Values from experiment

By experiment, one obtains for TiNi2Al (Heusler, fully ordered, Fm-3m, 16 atoms per cell, Guinier X-ray powder diffraction) a conventional cell volume of 204.9 Å³.

By experiment, one obtains for Ba5SiCl6O4 (C2/c, 64 atoms per cell, diffraction) a conventional cell volume of 1586 Å³.

By experiment, one obtains for Na2FeH4C5N6O3 (Pnnm, Z = 4, 293 K, diffraction) a conventional cell volume of 1152 Å³.

Measurements on AgC3O4N (Pbca, Z = 8, 293 K, diffraction) yield a conventional cell volume of 813.3 Å³.

By experiment, one obtains for Bi (rhombohedral layered (hexagonal setting), R-3m, hexagonal axes, 6 atoms per cell, single crystal, 300 K, X-ray diffraction) a conventional cell volume of 212.3 Å³.

By experiment, one obtains for Hf5Sb3Zn (Hf5Sn3Cu type, P63/mcm, Z = 2) a conventional cell volume of 360.8 Å³.

By experiment, one obtains for C9H10Cl2N2 (P-1, Z = 2, 295 K, diffraction) a conventional cell volume of 489.6 Å³.

By experiment, one obtains for GdIn (CsCl type, Pm-3m, 2 atoms per cell, X-ray diffraction) a conventional cell volume of 56.18 Å³.